compound  space group  system  method  remark  result  measured
LaNiO3 (lanthanum nickel oxide)  P6_3/mmc  -  r²SCAN  -  theoretical band gap 0.00 eV  LaNiO3 (phase not stated): band gap = 0 eV (metallic, no gap)
Pm-3m LaPd3(111) on P41212 SiO2(101)  -  -  r2SCAN+rVV10  -  shortest distance across 2.27 Å; interface dipole -3.43 eV  -
m-hafnia  -  pair made of substitutional Y on the Hf site and substitutional La on the Hf site  HSE  the host may rearrange around La_Hf–Y_Hf(+1); a lower state of La_Hf–Y_Hf(+1) may be missing; the host may rearrange around La_Hf(+2); the host may rearrange around Y_Hf(+1)  binding energy (positive if they attract) (Fermi level at the host's own trapped hole's level) 0.95 eV  -
Fr2NaLiS2 (francium sodium lithium sulfide)  P-4m2  -  GGA-PBEsol  without LO-TO splitting  top optical phonon 294 cm⁻¹  -
C6H4CsNO3  P21/c  C vacancy, site 4e at 0.49 0.0 0.66  DD-RSH-CAM  -  transition level above valence band (+1/0) 2.02 eV; transition level below conduction band (+1/0) 3.55 eV  -
HfNi4Hg intermetallic  F-43m  -  HSE  -  density of states within about 0.4 eV of the Fermi level 0.485 states/eV per atom  -
CaNi5Sb3  Cmcm  -  r²SCAN  -  plasma frequency 2.77 eV; rms Fermi velocity 3.13 ×10⁵ m/s; resistivity times mean free path 21.4 ×10⁻¹⁶ Ω m²; lowest plasma frequency 2.37 eV; highest plasma frequency 3.11 eV; resistivity times mean free path along best axis 17.7 ×10⁻¹⁶ Ω m²  -
Co5Al2Te3 (cobalt aluminum telluride)  P-3m1  -  r2SCAN+rVV10  -  density 7.34 g/cm³; energy above competing phases 49 meV/atom; states at Fermi level 0.52 per eV per atom  -
Ca5Te4S  Immm  holes  HSE06+SOC  -  Seebeck coefficient at 900 K (doping 1e+18 per cm³) 560 μV/K; Seebeck coefficient at 900 K (doping 1e+19 per cm³) 365 μV/K; Seebeck coefficient at 900 K (doping 1e+20 per cm³) 189 μV/K; Seebeck coefficient at 900 K (doping 1e+21 per cm³) 66 μV/K  -
KErS2 (0001) grown on hexagonal ZnS (0001)A [4H polytype]  -  -  r2SCAN+rVV10  -  work of separation 0.224 J/m²; shortest distance across 3.21 Å; interface dipole -2.23 eV  -
Ag5F2O4P  Amm2  -  r2SCAN+SOC  The undoped crystal's own electrons and holes change the coefficient by 10 μV/K or more up to 10¹⁸ per cm³ at 300 K, up to 10¹⁹ at 600 K and up to 10²⁰ at 900 K, and the second set's often at heavier doping and lower temperature too. Those values, of which some even have their sign reversed, hang on the gap, and on giving electrons and holes the same relaxation time. r2SCAN usually makes a gap too narrow. HSE06 gives these bands a gap of 1.47 eV  undoped conductivity over relaxation time (a, 300 K) 0.0049 ×10¹⁸ per Ω m s; undoped conductivity over relaxation time (a, 600 K) 0.40 ×10¹⁸ per Ω m s; undoped conductivity over relaxation time (a, 900 K) 2.0 ×10¹⁸ per Ω m s; undoped conductivity over relaxation time (b, 300 K) 0.0020 ×10¹⁸ per Ω m s; undoped conductivity over relaxation time (b, 600 K) 0.17 ×10¹⁸ per Ω m s; undoped conductivity over relaxation time (b, 900 K) 0.88 ×10¹⁸ per Ω m s  -
ordered Si0.5Ge0.5  F-43m  migration of the vanadium interstitial, ordered zinc-blende, +2 charge state, unpaired electrons: 3  HSE  -  migration barrier (in all three dimensions) 1.45 eV  -
Fm-3m Ir(100) on Fm-3m CoSi2(111)  -  -  r2SCAN+rVV10  -  work of separation 4.89 J/m²; shortest distance across 2.27 Å; contact potential 0.49 eV  -
B-tantala  -  substitutional Cl on the O site, site 4e at 0 0.1 0.25, in the growth that favours it most  r2SCAN with HSE06 band edges  further charges may be stable  formation energy with Fermi level at valence band top (charge +1) -2.43 eV; formation energy with Fermi level at valence band top (charge 0) 1.85 eV  -
Sb4O5F2  P21/c  -  HSE  -  electronic permittivity 3.84; refractive index 1.96; birefringence 0.146; reflectance below the gap 0.105; electronic polarisability 22.5 Å³ per formula unit  -
Mg16Al12Ge (magnesium aluminum germanide)  Cm  -  r²SCAN  -  resistivity times mean free path along worst axis 23.4 ×10⁻¹⁶ Ω m²  -
Na2S5 (sodium pentasulfide)  Pnma  -  r2SCAN+SOC  -  undoped conductivity over relaxation time (900 K) 4.7e-05 ×10¹⁸ per Ω m s  -
KRhF4 (potassium rhodium fluoride)  P2_1/c  -  HSE  -  theoretical least direct gap 3.15 eV; theoretical band gap with spin-orbit coupling 3.09 eV  -
AgCNO  Cmcm  +2% biaxial strain in the (100) plane  r2SCAN+D3(BJ)  doubtful  lattice constant a 3.509 Å; shortest distance from O to its first shell of neighbours 1.228 Å; longest distance from O to its first shell of neighbours 1.228 Å  AgCNO (Cmcm): a = 3.88, b = 10.752, c = 5.804 Å (crystal structure redetermination, on the paper's own axes)
MnCrF5  C2/c  at 300 K  r2SCAN+U  -  lattice thermal conductivity (a) 2.6 W/(m K); lattice thermal conductivity (b) 1.3 W/(m K); lattice thermal conductivity (c) 2.1 W/(m K)  -
ZnPd2PtO6 (zinc palladium platinum oxide)  Cmmm  -  r²SCAN  -  states at the Fermi level 0.067 per eV per atom  -
BaCuCo2Cl8 (barium copper cobalt chloride)  P-1  -  r2SCAN+U+rVV10  -  other spins edge below the valence band top 0.27 eV; other spins edge above the conduction band bottom 1.99 eV  -
chalcopyrite AGSe  -  -  r2SCAN+SOC  The undoped crystal's own electrons and holes change the coefficient by 10 μV/K or more up to 10¹⁸ per cm³ at 900 K, and the second set's often at heavier doping and lower temperature too. Those values hang on the gap, and on giving electrons and holes the same relaxation time. r2SCAN usually makes a gap too narrow. HSE06 gives these bands a gap of 1.41 eV  undoped Seebeck coefficient with scattering by density of states (600 K) -702 μV/K; undoped Seebeck coefficient with scattering by density of states (900 K) -456 μV/K  -
amorphous Al-Ta-Te-O (cation ratio Al:Ta:Te = 32:7:61)  -  -  r2SCAN+rVV10  a learned potential made the glass  density 5.03 g/cm³  -